{"compound": "Ag₂Cs₂Br₅", "space_group": "P4/mmm, No. 123", "method": "r2SCAN+rVV10", "formation energy [eV/atom]": -1.14}
{"compound": "post-perovskite magnesium metagermanate", "system": "p-type carriers", "method": "HSE06 + spin-orbit coupling", "Seebeck coefficient S at room temperature and doping concentration 1e+18 cm⁻³ [μV/K]": 645, "Seebeck coefficient S at room temperature and doping concentration 1e+19 cm⁻³ [μV/K]": 448, "Seebeck coefficient S at room temperature and doping concentration 1e+20 cm⁻³ [μV/K]": 257, "Seebeck coefficient S at room temperature and doping concentration 1e+21 cm⁻³ [μV/K]": 123}
{"compound": "Ga₄NbMg₂", "space_group": "I4/mmm, No. 139", "method": "r²SCAN", "Drude plasma energy ħΩ_p [eV]": 5.24, "root mean square (RMS) electron velocity on the Fermi surface [×10⁵ m/s]": 7.24, "electrical resistivity times electron MFP [×10⁻¹⁶ Ω m²]": 13.7, "plasma frequency along the direction where it is lowest [eV]": 4.54, "plasma frequency along the direction where it is highest [eV]": 5.56, "ρ_0λ along the best axis [×10⁻¹⁶ Ω m²]": 12.6}
{"compound": "CoSb2O6", "space_group": "P-31m", "measured": "CoSb2O6 (P42/mnm): ordered moment = 3.3 μB (powder, for Co, neutron diffraction)", "method": "PBEsol+SOC", "maximum local spin moment [Bohr magnetons]": 2.609, "largest single-atom μ_orb (magnitude) [Bohr magnetons]": 0.165}
{"compound": "Y8SiTe4S3", "space_group": "R-3m", "method": "r2SCAN+rVV10", "elastic constant C11 [GPa]": 138, "elastic constant C12 [GPa]": 37.0, "elastic constant C13 [GPa]": 54.0, "elastic constant C33 [GPa]": 129, "elastic constant C44 [GPa]": 62.8, "elastic constant C14 [GPa]": -23.7}
{"compound": "MnCa₄F₁₀", "space_group": "R-3m, No. 166", "method": "r2SCAN+U", "specific isochoric heat capacity c_v at T = 298 K [J/g·K]": 0.806}
{"compound": "AuMnCs₂Br₆", "space_group": "I4/mmm, No. 139", "method": "HSE", "largest unsigned sphere-projected magnetic moment among manganese sites [Bohr magnetons]": 4.35, "largest unsigned sphere-projected magnetic moment among gold sites [Bohr magnetons]": 0.32}
{"compound": "Na₃O₃N", "space_group": "I4cm, No. 108", "method": "r²SCAN", "band gap E_g neglecting spin-orbit coupling (r2SCAN) [eV]": 1.25}
{"compound": "In₂Pd₂Y", "space_group": "P4/nmm, No. 129", "method": "r²SCAN", "electric field gradient V_zz at Y [×10²¹ V/m²]": 6.00, "η_Q(Y)": 0.00}
{"compound": "caesium gadolinium sulfate", "space_group": "P-3, No. 147", "method": "r²SCAN", "ΔE_hull [meV per atom]": 0.0, "E_coh per atom [eV/atom]": 5.01, "crystal density [g/cm3]": 3.68}
{"compound": "MnSrCl₄", "space_group": "P2/m, No. 10", "system": "on the lattice of CaMnCl4", "method": "rev-vdW-DF2", "Voigt–Reuss–Hill shear modulus [GPa]": 11.31, "Young's modulus (Voigt–Reuss–Hill average) [GPa]": 29.86, "maximum local spin moment [Bohr magnetons]": 4.418, "Poisson's ratio (Voigt–Reuss–Hill average)": 0.321}
{"compound": "GaCuNiSr", "space_group": "R3m, No. 160", "method": "HSE03", "lowest zone-center optical phonon frequency (negative if imaginary) [cm^-1]": 68.19}
{"compound": "Yb₄OCl₆", "space_group": "P6₃mc, No. 186", "method": "r²SCAN", "B/G ratio": 2.70, "P-wave velocity V_P [km s⁻¹]": 3.32, "S-wave velocity V_S [km s⁻¹]": 1.65, "average speed of sound [km s⁻¹]": 1.86, "Debye temperature (Θ_D) [K]": 197, "minimum lattice thermal conductivity [W/(m K)]": 0.47}
{"compound": "BeCN₂", "space_group": "I-42d, No. 122", "system": "phosphorus atom occupying a nitrogen lattice site (P_N)", "method": "r2SCAN with HSE06 band edges", "remark": "further charges may be stable", "(2+/4+) charge transition level below the CBM [eV]": 5.15, "(+/2+) charge transition level above the VBM [eV]": 0.85, "(+/2+) charge transition level below the CBM [eV]": 4.96, "(0/+) charge transition level above the VBM [eV]": 1.47, "(0/+) charge transition level below the CBM [eV]": 4.33}
{"compound": "InSbSSe2", "space_group": "P3m1", "system": "+4.5% shear strain between [11-20] and [1-100]", "method": "r2SCAN+D3(BJ)", "lowest zone-center optical phonon frequency (negative if imaginary) [cm^-1]": 35.20}
{"compound": "La2Au5Al8Si2", "space_group": "Cmmm", "method": "r²SCAN", "reflection dip wavelength λ_dip [nm]": 500, "reflectivity at the dip [%]": 39}